[r2SCAN] distrontium rhodate (Sr2RhO4) (#142): energy above hull = 0.0 meV/atom, cohesive energy = 5.13 eV/atom, states at Fermi level = 0.37 per eV per atom, unenhanced Sommerfeld coefficient = 6.16 mJ/(mol K²), density = 5.93 g/cm³; vs experimental value: Sommerfeld coefficient 17.71 mJ/(mol K²) (from 1.5 to 7 K, from the heat capacity, on a single crystal)
[r2SCAN] Y3Cu3Ga8 (#12): energy above hull = 58 meV/atom, cohesive energy = 3.85 eV/atom, states at Fermi level = 0.35 per eV per atom, unenhanced Sommerfeld coefficient = 11.5 mJ/(mol K²), density = 6.87 g/cm³
[r2SCAN] Ca3Au4Bi (#166): energy above hull = 95 meV/atom, cohesive energy = 3.51 eV/atom, states at Fermi level = 0.39 per eV per atom, unenhanced Sommerfeld coefficient = 7.36 mJ/(mol K²), density = 9.85 g/cm³, formation energy with spin-orbit coupling = -0.711 eV/atom
[r2SCAN] Y2CoSn3 (#8): energy above hull = 120 meV/atom, cohesive energy = 4.28 eV/atom, states at Fermi level = 0.50 per eV per atom, unenhanced Sommerfeld coefficient = 7.14 mJ/(mol K²), density = 7.04 g/cm³, formation energy with spin-orbit coupling = -0.485 eV/atom